According to HSE06, V3O5F in Amm2, #38 has a computed minimum direct band gap of 1.75 eV.

According to HSE06, Al7Sn2GeSiSb7 in P3m1, #156 has a computed minimum direct band gap of 1.01 eV.

At the HSE06 level, RbPbMnBr5 in C2/c, #15 shows a computed minimum direct band gap of 4.11 eV and a computed band gap with SOC of 3.39 eV.

At the r2SCAN level, Tb2Ru2O7 in Fd-3m, #227 (remark: 4f levels left out) shows a computed minimum direct band gap of 0.34 eV.

At the r2SCAN+rVV10 level, Cs5H4Br in C2/m, #12 shows a computed minimum direct band gap of 3.20 eV.

At the HSE06 level, kambaldaite (NaNi4(CO3)3(OH)3·3H2O) shows a computed minimum direct band gap of 5.39 eV.

At the r2SCAN level, Na2SrUS4 in I-4m2 shows a computed minimum direct band gap of 0.95 eV and a computed band gap with SOC of 0.28 eV.

According to HSE06, C7H8Br2Pd in Pnma has a computed minimum direct band gap of 3.16 eV and a computed band gap with SOC of 3.07 eV.

According to HSE06, C15H10F2O in P-1, #2 has a computed minimum direct band gap of 2.85 eV and a computed band gap with SOC of 2.81 eV.

According to r2SCAN+U, Ba3CrHf2O9 in C2/m, #12 has a computed minimum direct band gap of 0.63 eV and a computed band gap with SOC of 0.63 eV.

At the HSE06 level, MgZn3Te4 in I-42m, #121 shows a computed minimum direct band gap of 2.39 eV. Experimentally, MgZn3Te4 (alloy, F-43m) has a band gap of 2.4 eV (UV-vis-NIR transmittance).

At the HSE06 level, akimotoite (MgSiO3) in R-3 shows a computed minimum direct band gap of 8.25 eV and a computed band gap with SOC of 8.14 eV. In the lab, MgSiO3 (enstatite, Pbca) shows a band gap of 8.8 eV (300 K, normal-incidence specular reflectance).